When CuAlO2 (P63/mmc) is measured, the volume is 9.99 Å³/atom (diffraction). With PET-OMAD-S (machine-learned potential), we obtain for 2H-CuAlO2 [P63/mmc] a cell volume per atom of 9.9 Å³/atom. Calculations on YIrGa [Pnma] with r2SCAN yield a magnetic moment per atom of 0.00 μ_B/atom. Calculations on BaZn2O3 [Cmc21] with r2SCAN yield a cell volume per atom of 14.9 Å³/atom. With LDA, we obtain for a two-dimensional crystal of γ-GaSe [R3m] (2 monolayers) a cleaving energy of 0.15 J/m2. In experiments on MoB (I41/amd), the volume is 10.23 Å³/atom (diffraction). Calculations on MoB [P-6m2] with PBEsol yield a cell volume per atom of 11.1 Å³/atom. With r2SCAN with spin-orbit coupling, we obtain for rock-salt PbPo an energy gap at the r²SCAN level with spin–orbit interaction of 0.00 eV. With r2SCAN, from the optical spectrum, we obtain for Sc2PtAu [Fm-3m] a conduction-electron plasma energy of 6.17 eV. Calculations on MoRuZn [I4mm] with r2SCAN yield a volumetric mass density of 10.19 g/cc, a ΔE vs. competing phases of 81 meV/atom, a cohesive energy of 4.49 eV/atom and an electronic density of states at the Fermi level N(E_F) of 0.47 per eV per atom. With r2SCAN, we obtain for LuAlB4 [Cmmm] a formation energy from the elements of -0.54 eV/atom. Experimentally, GeAs2Te4 (trigonal, R-3m) has a density of 6.26 g/cm³ (X-ray density). With r2SCAN, we obtain for GeAs2Te4 [I4/mmm] a volumetric mass density of 6.24 g/cc, a ΔE vs. competing phases of 160 meV/atom, a cohesive energy of 2.54 eV/atom and an electronic density of states at the Fermi level N(E_F) of 0.43 per eV per atom. With r2SCAN, we obtain for ZrFe4P12 [Im-3] a magnetic moment per atom of 0.00 μ_B/atom. Calculations on CaRh6Be3B [P-6m2] with PBE yield a magnetic moment per atom of 0.03 μ_B/atom. Calculations on Pb(N3)Cl [P21/m] with r2SCAN, of the electrons alone, at long wavelengths yield a linear birefringence of 0.618 and a real part of the refractive index of 2.226. With r2SCAN, we obtain for T2-MgAl2C2 [P-3m1] a m_h* (harmonic average over directions) of 0.611 m_e. Calculations on TiV2B6 [R-3m] with LAK (remark: doubtful: it includes the strain energy of another functional's geometry) yield a formation energy from the elements of -0.86 eV/atom. Experimentally, Re (P63/mmc) has a volume of 14.71 Å³/atom (diffraction). Calculations on hcp Re [P63/mmc] with vdW-DF-C09 yield a cell volume per atom of 14.6 Å³/atom. Calculations on Li2AgSn [F-43m] with PBE yield a DOS within ~0.2 eV of E_F of 0.274 states/eV per atom and a mean Fermi velocity ⟨v_F⟩ of 9.865 10⁵ m/s. Calculations on Pb3Tm4O9 [R3] with r2SCAN yield a volumetric mass density of 9.57 g/cc. Calculations on LiCuBi2O6 [R32] with PBE yield a DOS within ~0.4 eV of E_F of 0.335 states/eV per atom and an E_mix (ref. LiBiO3 and CuBiO3, both R-3c) of -3.770 meV/atom. With r2SCAN+D3(BJ), we obtain for a two-dimensional crystal of β-InSe (3 monolayers) an E_vac − E_VBM of 5.79 eV. Calculations on a two-dimensional crystal of berndtite (SnS2) [P-3m1] (2 monolayers) with r2SCAN+D3(BJ) (remark: doubtful: it includes the strain energy of another functional's geometry) yield a cleaving energy of 0.29 J/m2. With PBEsol, we obtain for Ni3Y2S2 [R-3m] a G_Hill of 42.72 GPa, a VRH Young's modulus of 111.1 GPa, a C11 of 147.2 GPa, a C12 of 65.15 GPa, a C13 of 67.27 GPa and a C33 of 138.7 GPa. With PET-OMAD-S (machine-learned potential), we obtain for Al2NP [R3m] a C44 of 52.73 GPa, a polycrystalline Poisson's ratio ν (Hill average) of 0.284, a theoretical Vickers hardness (H_v, empirical model) of 8.729 GPa, a polycrystalline longitudinal elastic wave velocity v_l of 8.355 km s⁻¹, a transverse elastic wave velocity in the polycrystal of 4.587 km s⁻¹ and a Debye temperature (elastic) of 618.0 K. With PW91, we obtain for the (11-20) face of ordered Zr0.5Ti0.5N [P-6m2] (4.6 Å thick) (remark: doubtful: it includes the strain energy of another functional's geometry) a surface energy of 2.68 J/m2.